## In₃CuPd₄ (P4/mmm, tetragonal)
r²SCAN results
volume: 16.3 Å³/atom

## La2Sc2CSb2 (I4/mmm)
r²SCAN results
volume: 24.9 Å³/atom

## K₄B₂O₅ (C2/c, monoclinic)
r²SCAN results
volume: 15.2 Å³/atom

## LaYInCd (F-43m)
r²SCAN results
volume: 28.6 Å³/atom

## RuCoS₄ (P2₁/c, monoclinic)
r²SCAN results
volume: 14.6 Å³/atom

## Sn₂Zn₃PtRh (P6₃/mmc, hexagonal)
r²SCAN results
volume: 17.8 Å³/atom

## PaNdN₂Se (I4mm, tetragonal)
r²SCAN results
volume: 19.2 Å³/atom

## SrAgGe (P-6m2)
r²SCAN results
volume: 24.9 Å³/atom

## LiZn2AlS4 (I-42m)
PET-MAD-S 1.6+D3(BJ) (machine-learned potential) results
volume: 19.2 Å³/atom

## cobalt dinitride (Pa-3, cubic)
r²SCAN results
volume: 7.7 Å³/atom

## gadolinium manganite (Pnma, orthorhombic)
HSE06+D3 results
volume: 11.3 Å³/atom
experiment: volume 11.59 Å³/atom (diffraction)

## Ir₂RuNb (P4/mmm, tetragonal)
TM results
volume: 14.6 Å³/atom

## ordered LaAl₂Sn₁.₅Si₀.₅ (Amm2, orthorhombic)
HSE results
volume: 23.6 Å³/atom

## Bi2InO4F (C2/m)
HSE results
volume: 14.1 Å³/atom

## ordered TiRhGa₀.₅Al₀.₅ (P-6m2, hexagonal)
GGA-PBEsol results
volume: 14.3 Å³/atom

## RuRh2Pt (I-4m2), +0.5% uniaxial strain along [001]
mBEEF results
volume: 13.7 Å³/atom

## Sr₂BN₂I (P2₁/m, monoclinic)
r²SCAN results
volume: 24.1 Å³/atom
experiment: volume 23.97 Å³/atom (diffraction)

## Sc₄NCl₅ (C2/m, monoclinic)
vdW-DF3-opt2 results
volume: 18.6 Å³/atom

## InNi₅As (P4/mmm, tetragonal)
r²SCAN results
volume: 12.8 Å³/atom

## GaHgIr₂ (Fm-3m, cubic)
GGA-PBEsol results
volume: 15.4 Å³/atom

## NaKFrP (P-3m1, trigonal)
PET-MAD-S 1.6 (machine-learned potential) results
volume: 40.8 Å³/atom

## Al₄Cu₂AgIr (P3m1, trigonal), uniaxial strain ∥ [0001]: +1.6%
MACE-MPA-0 (machine-learned potential) results
volume: 15.4 Å³/atom

## PdTa₄ (Fmmm, orthorhombic)
GGA-PBEsol results
volume: 17.0 Å³/atom

## Cu₃O₂H₂F₄ (P2₁/c, monoclinic)
r2SCAN+U+rVV10 results
volume: 9.8 Å³/atom
experiment: volume 10.08 Å³/atom (diffraction)

## ordered Zr₀.₅Ti₀.₅Al₃ (I4mm, tetragonal), 1/1 SL
PET-OMat-S (machine-learned potential) results
volume: 16.6 Å³/atom

## ordered LiIn₀.₇₅Ga₀.₂₅ (P4/mmm, tetragonal)
PET-OMat-S (machine-learned potential) results
remark: doubtful: it relaxed to a cell whose proportions differ from the given one's by over 8%
volume: 18.7 Å³/atom

## BiScO4 (P2/c)
r2SCAN+rVV10 results
volume: 12.5 Å³/atom

## Au₅Sr₂Sb₃ (Ibam, orthorhombic)
r2SCAN+rVV10 results
volume: 24.3 Å³/atom

## Lu₂CI₂ (R-3m, rhombohedral)
r2SCAN+rVV10 results
volume: 25.2 Å³/atom

## Zn₂CuPt₂CoTi₂ (P-4m2, tetragonal)
r²SCAN results
volume: 13.9 Å³/atom

## Ni₁₄FeNb (P4/mmm, tetragonal)
r²SCAN results
volume: 11.0 Å³/atom

## SnIn₃Pd₄ (Im-3m, cubic)
r²SCAN results
volume: 17.7 Å³/atom